DFT results

Q: What does PBEsol give for Hf4BC3 (#221)?
A: The volume is 13 Å³/atom.

Task: estimate the PBEsol result for Ca2PdSe (calcium palladium selenide) (#166).
Answer: volume 25 Å³/atom

Task: estimate the HSE06 result for VNiAs (vanadium nickel arsenide) (#62).
Answer: volume 13 Å³/atom

Q: What does LDA give for 1T-vanadium ditelluride (+3% biaxial strain in the (0001) plane) (remark: doubtful)?
A: The volume is 23 Å³/atom.
In experiments on unstrained VTe2 (C2/m), the volume is 24.47 Å³/atom (diffraction).

Q: What does r2SCAN give for Y4Au3Sn (Pmm2)?
A: The volume is 25 Å³/atom.

Task: estimate the PBEsol result for Rb2CrF5 (rubidium chromium fluoride) (#123) (+1.5% biaxial strain in the (001) plane).
Answer: volume 19 Å³/atom
In the lab, unstrained Rb2CrF5 (Pnma) shows a volume of 16.11 Å³/atom (diffraction).

Task: estimate the r2SCAN result for intermetallic CrNi14Pt (#123).
Answer: volume 11 Å³/atom

Task: estimate the r2SCAN result for a substitutionally disordered alloy of La2Cu0.75Pd0.25O4 (#139).
Answer: volume 14 Å³/atom

Q: What does PBE+U give for Li2CoInF7 (lithium cobalt indium fluoride) (#46)?
A: The volume is 14 Å³/atom.

Q: What does r2SCAN give for Ra2ZnTeO6 (#225)?
A: The volume is 14 Å³/atom.

Task: estimate the r2SCAN result for MgSn2Sb3 (Immm).
Answer: volume 28 Å³/atom

Q: What does r2SCAN give for intermetallic La2Cu2Tl (#127)?
A: The volume is 25 Å³/atom.

Task: estimate the GFN1-xTB (tight binding) result for B3N2P (#44) (+3.6% biaxial strain in the (100) plane).
Answer: volume 8 Å³/atom

Q: What does r2SCAN+rVV10 give for PbTiO4 (Pca21)?
A: The volume is 12 Å³/atom.

Q: What does r2SCAN give for Sr2PdInO6 (P21/c)?
A: The volume is 13 Å³/atom.

Task: estimate the r2SCAN result for Rb4PtO4 (C2/m).
Answer: volume 21 Å³/atom